DFT results

When CsKTl2Pb2 (P4mm) is calculated with SevenNet-0 (machine-learned potential), the frequency of the lowest Γ-point optical mode (negative values denote imaginary frequencies) is 20.85 1/cm. When AuFrS (Cmcm) is calculated with PBEsol, the frequency of the lowest Γ-point optical mode (negative values denote imaginary frequencies) is 23.32 1/cm. We ran HSE06 on CrSi2 (Fddd) (+3% biaxial strain in the (001) plane) and found that its frequency of the lowest Γ-point optical mode (negative values denote imaginary frequencies) is 179.1 1/cm. We ran r2SCAN on KNaPb2Br6 (R3) (+0.8% uniaxial strain along [1-100]) and found that its frequency of the lowest Γ-point optical mode (negative values denote imaginary frequencies) is 38.92 1/cm, its relative permittivity εr (electronic contribution, averaged over directions) is 3.802 and its static refractive index n(0) averaged over directions is 1.950. We ran PBEsol on MnAu2 (Immm) (on the lattice of MnPt2) and found that its frequency of the lowest Γ-point optical mode (negative values denote imaginary frequencies) is 109.0 1/cm. When Cu2AlBSe4 (I-4) (+3% uniaxial strain along [001]) is calculated with HSEsol, the frequency of the lowest Γ-point optical mode (negative values denote imaginary frequencies) is 72.18 1/cm. We ran PET-MAD-S 1.6 (machine-learned potential) on β-Mo2HfO8 ((001) biaxial strain, ε = +1%) and found that its frequency of the lowest Γ-point optical mode (negative values denote imaginary frequencies) is 64.33 1/cm. We ran PBEsol on BiSrRb (P4/nmm) and found that its frequency of the lowest Γ-point optical mode (negative values denote imaginary frequencies) is 30.52 1/cm. When Bi4P2S3 (P-3m1) is calculated with PET-MAD-S 1.6+D3(BJ) (machine-learned potential), the frequency of the lowest Γ-point optical mode (negative values denote imaginary frequencies) is 19.48 1/cm. We ran PBEsol on Ca4SnP (P4/mmm) and found that its frequency of the lowest Γ-point optical mode (negative values denote imaginary frequencies) is 89.40 1/cm, its phonon contribution to the basal-plane electrical resistivity at 300 K is 39.83 μΩ-cm, its c-axis resistivity due to electron-phonon scattering at 300 K is 27.72 μΩ-cm, its total EPC strength λ is 0.164 and its electron mean free path at 300 K is 10.38 nm. We ran PBEsol on Hg2MgS3 (Immm) and found that its frequency of the lowest Γ-point optical mode (negative values denote imaginary frequencies) is 46.81 1/cm. When CoPtO2 (R-3m) ((0001) biaxial strain, ε = +2.4%) is calculated with vdW-DF-C09, the frequency of the lowest Γ-point optical mode (negative values denote imaginary frequencies) is 153.4 1/cm. We ran SevenNet-l3i5 (machine-learned potential) on Sc3Se2S2 (C2/m) and found that its frequency of the lowest Γ-point optical mode (negative values denote imaginary frequencies) is 81.25 1/cm. We ran r2SCAN on Ca4TeSe3 (R-3m) and found that its frequency of the lowest Γ-point optical mode (negative values denote imaginary frequencies) is 67.27 1/cm, its relative permittivity εr (electronic contribution, averaged over directions) is 5.340, its static refractive index n(0) averaged over directions is 2.311 and its birefringence (ne − no) is -0.012. We ran PBEsol on Zr2NbAg (P4/mmm) and found that its frequency of the lowest Γ-point optical mode (negative values denote imaginary frequencies) is 118.1 1/cm, its phonon contribution to the basal-plane electrical resistivity at 300 K is 39.75 μΩ-cm, its c-axis resistivity due to electron-phonon scattering at 300 K is 38.39 μΩ-cm, its total EPC strength λ is 0.828 and its electron mean free path at 300 K is 2.812 nm. When Cd3BeS4 (P-43m) ((001) biaxial strain, ε = +0.5%) is calculated with BLYP+D3(BJ), the frequency of the lowest Γ-point optical mode (negative values denote imaginary frequencies) is 51.23 1/cm, the relative permittivity εr (electronic contribution, averaged over directions) is 5.981, the static refractive index n(0) averaged over directions is 2.446 and the birefringence (ne − no) is -0.009. We ran PBEsol on MgHg4S4Se (R3m) (-1.6% biaxial strain in the (0001) plane) and found that its frequency of the lowest Γ-point optical mode (negative values denote imaginary frequencies) is 18.59 1/cm. We ran PBEsol on KTlGeCl6 (F-43m) and found that its frequency of the lowest Γ-point optical mode (negative values denote imaginary frequencies) is 17.80 1/cm. When unstrained ZrCoBi (F-43m) is measured, the thermal conductivity is 9 W/(m K) (polycrystal, 295 K, less the electrons' part). We ran PBEsol on ZrCoBi (F-43m) (-2% uniaxial strain along [110]) and found that its frequency of the lowest Γ-point optical mode (negative values denote imaginary frequencies) is 177.1 1/cm, its average κL at 300 K is 17.93 W/mK and its average κL at 300 K (isotopically pure) is 18.26 W/mK. Experiment gives unstrained SnO2 (P42/mnm) a thermal conductivity of 30.3 W/(m K) (ceramic, 311 K, 98% SnO2, bulk density 6.62 g/cm3). Experiment gives unstrained SnO2 (rutile, P42/mnm) a thermal conductivity of 55 W/(m K) (in the basal plane). Experiment gives unstrained SnO2 (tetragonal, P42/mnm) a thermal conductivity of 51.4 W/(m K) (single crystal, along c, 298 K, laser flash). When cassiterite (SnO2) ((100) biaxial strain, ε = -0.75%) is calculated with r2SCAN, the frequency of the lowest Γ-point optical mode (negative values denote imaginary frequencies) is 115.4 1/cm, the average κL at 300 K is 47.33 W/mK, the in-plane (⊥ c) lattice thermal conductivity at 300 K is 39.42 W/mK, the κL along the c axis at 300 K is 63.14 W/mK and the average κL at 300 K (isotopically pure) is 50.25 W/mK. When VTaSr3O8 (R3m) is calculated with PBEsol, the frequency of the lowest Γ-point optical mode (negative values denote imaginary frequencies) is -135.5 1/cm, the relative permittivity εr (electronic contribution, averaged over directions) is 3.759, the static refractive index n(0) averaged over directions is 1.939 and the birefringence (ne − no) is 0.029. When SnNa2F6 (P-31m) is calculated with PBEsol, the frequency of the lowest Γ-point optical mode (negative values denote imaginary frequencies) is 66.23 1/cm, the relative permittivity εr (electronic contribution, averaged over directions) is 2.038, the static refractive index n(0) averaged over directions is 1.428 and the birefringence (ne − no) is 0.004. We ran PBEsol on BeCsP (P-6m2) and found that its frequency of the lowest Γ-point optical mode (negative values denote imaginary frequencies) is 93.08 1/cm. When AgCo2Zr2 (Immm) ((001) biaxial strain, ε = +1.5%) is calculated with PET-OMat-S (machine-learned potential), the frequency of the lowest Γ-point optical mode (negative values denote imaginary frequencies) is 100.9 1/cm.